[HSE06 hybrid DFT] CsGaSe3 (space group P21/c), H interstitial defect: (+/-) thermodynamic transition level above the valence band edge = 1.00 eV, (+/-) thermodynamic transition level below the conduction band edge = 1.73 eV
[r2SCAN meta-GGA] Zr8Co3Cu (space group C222): V/N = 18.6 Å³ per atom
[HSE06 hybrid DFT] CrZrO5 (space group Pnma): calculated E_g = 2.87 eV
[r2SCAN meta-GGA] BaSF (space group C2/m): Ba-site V_zz = 5.56 ×10²¹ V/m², electric field gradient asymmetry η at the barium nucleus = 0.43, magnitude of the Ba quadrupole coupling constant = 31.7 MHz, highest zero-field quadrupole resonance frequency of the Ba nuclei = 16.4 MHz, S-site V_zz = 27.6 ×10²¹ V/m², electric field gradient asymmetry η at the sulfur nucleus = 0.09
[r2SCAN+rVV10] Ca4BiS2 (space group Cmcm): Bi-site V_zz = -35.8 ×10²¹ V/m², electric field gradient asymmetry η at the bismuth nucleus = 0.34, magnitude of the Bi quadrupole coupling constant = 366 MHz, highest zero-field quadrupole resonance frequency of the Bi nuclei = 60.4 MHz, S-site V_zz = 1.73 ×10²¹ V/m², electric field gradient asymmetry η at the sulfur nucleus = 0.27
[r2SCAN+DMFT at 600 K with J = 1 eV and a fixed double counting, paramagnetic] mu-Mo6Fe7, j: 1.0, double counting: fixed, kelvin: 600: DMFT-calculated electronic gap of the paramagnet = 0.0 eV, largest long-time local moment (z component, paramagnetic DMFT) = 1.26 Bohr magnetons, largest DMFT instantaneous on-site magnetic moment (z component) = 2.22 Bohr magnetons
[r2SCAN meta-GGA] LaGa2Al6 (space group P4/mmm): N_5d(E_F) of La in states/(eV·La atom) = 0.88, N_4f(E_F) of La in states/(eV·La atom) = 0.11, N_4s(E_F) of Ga in states/(eV·Ga atom) = 0.033, N_4p(E_F) of Ga in states/(eV·Ga atom) = 0.28, N_3p(E_F) of Al in states/(eV·Al atom) = 0.26
[r2SCAN+rVV10] SnIrS4 (space group C2/m): centroid of the occupied S 3p PDOS (E_F = 0) = -2.92 eV
[r2SCAN meta-GGA] Hf8C5 (space group R-3m): (ρλ)_max (worst transport axis) = 32.4 ×10⁻¹⁶ Ω m²
[r2SCAN meta-GGA] Pt2AgGa2 (space group P4/mbm): unscreened plasma frequency = 5.47 eV, Fermi-surface rms average of v_F = 9.33 ×10⁵ m/s, product of resistivity and mean free path = 16.8 ×10⁻¹⁶ Ω m², lowest plasma frequency ω_p = 4.99 eV, maximum plasma energy ħω_p = 5.70 eV, resistivity × MFP along the best axis = 15.7 ×10⁻¹⁶ Ω m²
[r2SCAN meta-GGA] MgZrHg2 (space group P4/mmm): ΔH_f = -0.25 eV atom⁻¹
[HSE06 hybrid DFT] silicon diselenide (space group I-42d), at 6 gigapascals: calculated E_g = 2.49 eV [observed: SiSe2 (phase not stated) at ambient pressure: band gap = 2.4 eV]
[r2SCAN meta-GGA] CsAuH3 (space group I4/mmm): static dielectric constant ε_0 = 7.6
[r2SCAN meta-GGA] La3Pd2PtIn3 (space group P-62m): imaginary part of the dielectric constant due to interband transitions at 0.5 eV = 67, imaginary part of the dielectric constant due to interband transitions at 0.75 eV = 32, imaginary part of the dielectric constant due to interband transitions at 1 eV = 24, imaginary part of the dielectric constant due to interband transitions at 1.25 eV = 24, imaginary part of the dielectric constant due to interband transitions at 1.5 eV = 24, imaginary part of the dielectric constant due to interband transitions at 2 eV = 17
[r2SCAN+U] CoNbO4 (space group C2/m), T = 300 K: frequency at which the normalised accumulated lattice thermal conductivity reaches 50% = 85 cm^-1, frequency at which the normalised accumulated lattice thermal conductivity reaches 90% = 239 cm^-1
[HSE06 hybrid DFT] V2W5 (space group C2/m), (001) surface, 13.7 Å film: density of states N(E) averaged over approximately E_F ± 0.2 eV = 0.502 states/eV per atom
[HSE03] LiICl2 (space group R-3m): wavenumber of the lowest-lying optical phonon at the Brillouin zone centre (negative if imaginary) = -124.2 cm^-1
[G₀W₀@r2SCAN, plus r2SCAN's shift by spin-orbit coupling] Ba5In4Te4S7 (space group Imm2), r2SCAN+rVV10 optimized structure: calculated smallest direct gap = 2.51 eV [observed: band gap = 2.13 eV (optical absorption edge)]
[r2SCAN meta-GGA] CaAgF4 (space group I4/mcm), T = 300 K: κ_L = 4.1 W/m·K, phonon thermal conductivity of the isotopically pure crystal = 4.1 W/m·K, lattice thermal conductivity κ_L for 100 nm grains = 2.9 W/m·K, phonon thermal diffusivity = 1.5 mm²/s, C_V per unit volume = 2.67 MJ/(m³ K), mode-heat-capacity-weighted average anharmonic linewidth as a percentage of frequency = 3.0
[r2SCAN meta-GGA] CeIr2Zn20 (space group Fd-3m): N(E_F) = 0.34 per eV per atom
[r2SCAN meta-GGA] Lu6Hf3N10 (space group C2/m): V/N = 13.3 Å³ per atom
[r2SCAN+U] Mg6NiCrO8 (space group P4/mmm): DOS effective mass m_d* of the conduction band = 2.9 m0, effective conduction band density of states (300 K) = 1.3e+20 cm⁻³, energy difference from the first conduction band to the next with the same spin = 0.28 eV, hole mass = 1.2 m0, hole density-of-states effective mass = 3.6 m0, effective density of states in the valence band at 300 K = 1.7e+20 cm⁻³
[r2SCAN meta-GGA] Ca2TaN3 (space group Cmc21) (remark: signs depend on the cell's orientation): d33 (SHG) = -8.71 pm/V, d32 (SHG) = 3.27 pm/V, d31 (SHG) = 1.03 pm/V
[r2SCAN meta-GGA] Au6Ga2Sn (space group C2/m): reflectivity at 450 nm = 67 %, reflectivity at 550 nm = 74 %, reflectivity at 633 nm = 75 %, reflectivity at 650 nm = 76 %